r²SCAN+rVV10 predicts that NaLiRa2F6 (sodium lithium radium fluoride) in No. 123 has a calculated minimum direct energy gap of 7.49 eV.
r²SCAN predicts that CsMgF3 in Pm-3m has an ε∞ (r2SCAN) of 2.37.
r²SCAN gives MoZr3N4 (molybdenum zirconium nitride) in No. 187 (lattice parameters set to HfZr3N4 values) a N(E) within ~0.2 eV of EF of 0.567 states/eV per atom.
PBE0 gives KMg(CO3)(HCO3)·H2O in No. 14 a formation energy of -1.64 eV atom⁻¹.
GGA-PBEsol predicts that hcp Sc (remark: without LO-TO splitting) has a maximum zone-center phonon frequency (no LO-TO splitting) of 235 cm-1. Experimentally, Sc (P63/mmc) has a highest zone-centre phonon of 230.5 cm⁻¹ (inelastic neutron scattering).
GGA-PBE predicts that delta-MoN in No. 186 has a mass per unit volume of 9.02 g/cm3, a signed distance to the hull of all other phases (positive above) of -57 meV per atom, an E_coh of 6.20 eV atom⁻¹ and a D(EF) of 0.37 per eV per atom. Experimentally, MoN (hexagonal) has a density of 9.18 g/cm³ (theoretical (full) density).
r²SCAN gives Pr2Ga intermetallic in No. 194 (remark: 4f moments left out; the magnetic order is undecided) a magnetic moment per atom of 0.25 μB per atom.
r²SCAN predicts that MgGaCl3 (magnesium gallium chloride) in No. 160 has a volume of 24.8 Å3/atom.
r²SCAN predicts that Mn3NiPd2As3 (manganese nickel palladium arsenide) in No. 38 has a mass per unit volume of 8.00 g/cm3, an E_coh of 3.88 eV atom⁻¹ and a D(EF) of 0.321 per eV per atom.
r²SCAN predicts that TlMn2SbTe in No. 107 has a magnetic moment per atom of 0.00 μB per atom.
r²SCAN predicts that BePH in P4/nmm has a formation energy of -0.18 eV atom⁻¹.
r²SCAN predicts that LiPt2Zn intermetallic in No. 123 has a bulk resistivity at room temperature of 4.8 μΩ-cm.
GW (G0W0@PBE) predicts that zinc-blende GaAs in F-43m (+1.5% biaxial strain in the (001) plane) has a calculated band gap of 1.10 eV. Measurements on unstrained GaAs (F-43m) find a band gap of 1.4 eV (300 K).
PBEsol+DMFT at 600 K with a fixed double counting, paramagnetic predicts that Mn4Sr2GeP3 in No. 123 (double counting: fixed, kelvin: 600) has a DMFT bandgap Eg in the PM phase of 0.0 eV, a largest screened local moment along one axis from paramagnetic DMFT of 3.3 μB and a largest DMFT instantaneous on-site magnetic moment (z component) of 3.54 μB.
r²SCAN+rVV10 predicts that LiLu2Te3 (lithium lutetium telluride) in No. 71 has a mass per unit volume of 7.65 g/cm3, a signed distance to the hull of all other phases (positive above) of 15 meV per atom, an E_coh of 4.45 eV atom⁻¹ and a D(EF) of 0.32 per eV per atom.
HSE gives zinc-blende ZnS in F-43m (+1% biaxial strain in the (001) plane) a calculated minimum direct band gap of 3.404 eV. When unstrained ZnS (zincblende, F-43m) is measured, the band gap is 3.68 eV (300 K).